First-principles data

- AlAs3Ga7N5 (P1, No. 1), substitutional Cd on the Ga site (CdGa) (site 7 of 7), substitution level 1/14: SCAN+rVV10 density of states N(E) averaged over approximately EF ± 0.4 eV 0.070 states/eV per atom
- ordered Zr0.5Ti0.5I2.5Br0.5 (Cm, No. 8): rev-vdW-DF2 density of states N(E) averaged over approximately EF ± 0.4 eV 0.531 states/eV per atom, spin polarisation of the electronic states near the Fermi level 48.13 %, formation energy referenced to the Amm2 phases of Zr2I5Br and Ti2I5Br -6.696 meV/atom
- NbRu6Ti5 (Immm, No. 71), neutral Ti on the Ru site (TiRu) (next to 1 Nb and 7 Ti), supercell size: 24 atoms: HISS density of states N(E) averaged over approximately EF ± 0.4 eV 0.290 states/eV per atom
- BaNbO8Sb2 (P-3m1, No. 164): DFT-HSE06 density of states N(E) averaged over approximately EF ± 0.4 eV 0.151 states/eV per atom
- Au3CuSn4Sr2 (P1, No. 1): DFT-PBEsol density of states N(E) averaged over approximately EF ± 0.4 eV 0.380 states/eV per atom, formation energy referenced to the C2/m phases of SrCu2Sn2 and SrAu2Sn2 0.407 meV/atom
- As3Y5 (P-31m, No. 162): HSE03 density of states N(E) averaged over approximately EF ± 0.4 eV 0.620 states/eV per atom
- Ag8In3 (C2/m, No. 12): DFT-PBEsol density of states N(E) averaged over approximately EF ± 0.4 eV 0.270 states/eV per atom
- ordered HfZr0.5Ti0.5O (C2/m, No. 12): LAK density of states N(E) averaged over approximately EF ± 0.4 eV 0.273 states/eV per atom
- Fe2Ni7Pt3 (C2/m, No. 12): PBEsol+SOC density of states N(E) averaged over approximately EF ± 0.4 eV 1.157 states/eV per atom, maximum local spin moment 2.942 μ_B, largest single-atom μ_orb (magnitude) 0.086 μ_B
- Fe4O5 (Cmcm, No. 63): DFT-r2SCAN (remark: not the ground state) density of states N(E) averaged over approximately EF ± 0.4 eV 0.382 states/eV per atom, spin polarisation of the electronic states near the Fermi level -99.79 %, maximum local spin moment 3.910 μ_B
- MnCo2Ga4 (P4/mmm): DFT-PBEsol density of states N(E) averaged over approximately EF ± 0.4 eV 0.648 states/eV per atom, spin polarisation of the electronic states near the Fermi level -17.35 %, maximum local spin moment 1.898 μ_B, magneto-crystalline anisotropy energy per atom (positive values indicate an easy axis) 0.009 meV/atom, magnetocrystalline anisotropy energy density (positive for an easy axis) 0.111 MJ/m³, μ_orb of the most magnetic element 0.030 μ_B
- Y8Ge3TeSe4 (R-3m), Br substituting for Se (site 1 of 2), 1 in 8: DFT-PBEsol density of states N(E) averaged over approximately EF ± 0.4 eV 0.294 states/eV per atom
- Fe3Se4 (P63/m), on the lattice of Ti3Se4: DFT-r2SCAN density of states N(E) averaged over approximately EF ± 0.4 eV 0.777 states/eV per atom, spin polarisation of the electronic states near the Fermi level -3.07 %, maximum local spin moment 2.827 μ_B; vs measured: unstrained Fe3Se4 (monoclinic Cr3S4 type, C2/m): ordered moment = 2.89 μB (powder, for Fe, 4.2 K, neutron diffraction)
- NiSe4W (P2/c, No. 13): PBEsol+U density of states N(E) averaged over approximately EF ± 0.4 eV 0.631 states/eV per atom
- AgAl4Ge2La (R-3m, No. 166): rMS-RPBEl density of states N(E) averaged over approximately EF ± 0.4 eV 0.246 states/eV per atom
- CNiRh2Sc (P4/mmm, No. 123): MS2 density of states N(E) averaged over approximately EF ± 0.4 eV 0.576 states/eV per atom
- CaSi2 (I41/amd): DFT-HSE06 density of states N(E) averaged over approximately EF ± 0.4 eV 0.231 states/eV per atom
- GaPuSn (P6/mmm, No. 191), superlattice period 1 + 1: PBEsol+SOC density of states N(E) averaged over approximately EF ± 0.4 eV 1.629 states/eV per atom, maximum local spin moment 4.916 μ_B, largest single-atom μ_orb (magnitude) 2.324 μ_B
- AuBPd3Y (P6/mmm, No. 191), substitutional Hf on the Y site (HfY) (18-fold site), substitution level 1/6: r²SCAN+SOC density of states N(E) averaged over approximately EF ± 0.4 eV 0.405 states/eV per atom
- Heusler HfPd2Sn (Fm-3m, No. 225): DFT-HSE06 density of states N(E) averaged over approximately EF ± 0.4 eV 0.287 states/eV per atom
- Cu3AlS4 (I-42m): HSEsol density of states N(E) averaged over approximately EF ± 0.4 eV 0.499 states/eV per atom
- Heusler Co2MnSb: DFT-r2SCAN density of states N(E) averaged over approximately EF ± 0.4 eV 0.204 states/eV per atom, spin polarisation of the electronic states near the Fermi level 90.46 %, maximum local spin moment 3.642 μ_B
- Cs2In9Rb (I-4m2, No. 119): DFT (LDA) density of states N(E) averaged over approximately EF ± 0.4 eV 0.157 states/eV per atom
- SrAu2AgZn2 (P-3m1), neutral Sr vacancy, 36-atom cell: HISS (remark: doubtful) density of states N(E) averaged over approximately EF ± 0.4 eV 0.321 states/eV per atom